Calculated properties

Within r2SCAN, HfFeGa5 (space group P4/mmm) is found to have a largest sphere-integrated spin magnetisation of 1.74 μB.
In experiments on CuWO4 (P-1), the ordered moment is 0.67 μB (for Cu). Within r2SCAN+U, copper(II) tungstate (space group P1̄, #2) is found to have a largest sphere-integrated spin magnetisation of 0.71 μB.
In experiments on YbAs (Fm-3m), the ordered moment is 0.82 μB (for Yb). rock-salt ytterbium arsenide was studied in r2SCAN, where its largest sphere-integrated spin magnetisation equals 0.47 μB.
Within r2SCAN, Mg3CrN3 (space group P63/mmc) is found to have a largest sphere-integrated spin magnetisation of 0.77 μB.
the zirconium iron phosphide ZrFeP (space group P4/nmm, #129) was studied in r2SCAN, where its largest sphere-integrated spin magnetisation equals 2.59 μB.
Within r2SCAN, the barium calcium rhodium oxide Ba₂CaRhO₆ (space group Fm3̄m, #225) is found to have a largest sphere-integrated spin magnetisation of 1.25 μB.
Within r2SCAN, the zinc manganese selenide ZnMnSe₂ (space group R3m, #160) is found to have a largest sphere-integrated spin magnetisation of 4.23 μB.
the potassium actinium neptunium sulfide K₂AcNpS₄ (space group P2/m, #10) was studied in r2SCAN+rVV10, where its largest sphere-integrated spin magnetisation equals 3.69 μB.
Ce2Pd2Cd (space group P4/mbm) was studied in r2SCAN, where its largest sphere-integrated spin magnetisation equals 0.95 μB and its energy of the lowest competing magnetic order relative to the lowest altermagnetic order equals -61 meV per magnetic atom.
Within r2SCAN+rVV10, Sr2EuSbBr3 (space group P4/mmm) is found to have a largest sphere-integrated spin magnetisation of 6.92 μB.
intermetallic Fe₂CoIr₅ (space group I4/mmm, #139) was studied in r2SCAN, where its largest sphere-integrated spin magnetisation equals 3.15 μB.
monoclinic iron orthoniobate (space group P2/c, #13) was studied in r2SCAN+U, where its largest sphere-integrated spin magnetisation equals 3.99 μB.
the strontium cobalt boride Sr₂CoB₁₀ (space group Pbam, #55) was studied in r2SCAN, where its largest sphere-integrated spin magnetisation equals 0.95 μB and its energy of the lowest competing magnetic order relative to the lowest altermagnetic order equals -39 meV per magnetic atom.
Within r2SCAN, the manganese scandium gallium sulfide MnScGaS₄ (space group Pnma, #62) is found to have a largest sphere-integrated spin magnetisation of 4.33 μB, an average spin splitting in the highest 1 eV of occupied states of 0.011 eV, an average spin splitting within 1 eV above the conduction band minimum of 0.017 eV and an energy of the lowest competing magnetic order relative to the lowest altermagnetic order of 1.1 meV per magnetic atom.
Ti₂Fe₂RhIrGa₂ (space group P4̄m2, #115) was studied in r2SCAN, where its largest sphere-integrated spin magnetisation equals 0.80 μB.
Mn(NH₃)₂Cl₂ (space group C2/m, #12) was studied in r2SCAN+U+rVV10, where its largest sphere-integrated spin magnetisation equals 4.25 μB.
intermetallic YbNiAl₂ (space group Cmcm, #63) was studied in r2SCAN, where its largest sphere-integrated spin magnetisation equals 0.29 μB.
Within r2SCAN, the hafnium iron phosphide Hf₃Fe₅P₄ (space group Pm, #6) is found to have a largest sphere-integrated spin magnetisation of 2.83 μB.
the potassium manganese iron oxide KMn₃FeO₈ (space group Cm, #8) was studied in r2SCAN+U, where its largest sphere-integrated spin magnetisation equals 3.92 μB.
intermetallic Cr₅Rh₆Cu (space group Immm, #71) was studied in r2SCAN, where its largest sphere-integrated spin magnetisation equals 2.85 μB.
RhRuF6 (space group R-3) was studied in r2SCAN, where its largest sphere-integrated spin magnetisation equals 0.66 μB.
the manganese titanium tin oxide Mn₃Ti₃Sn₂O₁₆ (space group Cm, #8) was studied in r2SCAN+U, where its largest sphere-integrated spin magnetisation equals 2.64 μB.
Within r2SCAN, MnNi6Zn5 (space group Cmmm) is found to have a largest sphere-integrated spin magnetisation of 3.66 μB.
Within r2SCAN+rVV10, FeC₄PH₁₂Br₄ (space group F4̄3m, #216) is found to have a largest sphere-integrated spin magnetisation of 3.77 μB.
Within r2SCAN, ZrCo (space group Cmcm) is found to have a largest sphere-integrated spin magnetisation of 0.98 μB.
YbUPo₄ (space group Imm2, #44) was studied in r2SCAN+rVV10, where its largest sphere-integrated spin magnetisation equals 2.26 μB.
the yttrium rhodium oxide Y₆RhO₁₂ (space group R3̄, #148) was studied in r2SCAN, where its largest sphere-integrated spin magnetisation equals 1.31 μB.
the barium scandium uranium oxide Ba₂ScUO₆ (space group Fm3̄m, #225) was studied in r2SCAN+U, where its largest sphere-integrated spin magnetisation equals 0.89 μB.
Within r2SCAN+U, RbCrSnO4 (space group Pm) is found to have a largest sphere-integrated spin magnetisation of 2.49 μB.
MnFe2Co3Sn6 (space group P2/m) was studied in r2SCAN, where its largest sphere-integrated spin magnetisation equals 3.22 μB.
Rb₂Cu₂Si₈O₁₉ (space group P2₁/m, #11) was studied in r2SCAN+U, where its largest sphere-integrated spin magnetisation equals 0.73 μB and its energy of the lowest competing magnetic order relative to the lowest altermagnetic order equals -8.5 meV per magnetic atom.
Within r2SCAN+rVV10, the nickel chromium telluride Ni₂CrTe₃ (space group P2₁/m, #11) is found to have a largest sphere-integrated spin magnetisation of 2.94 μB.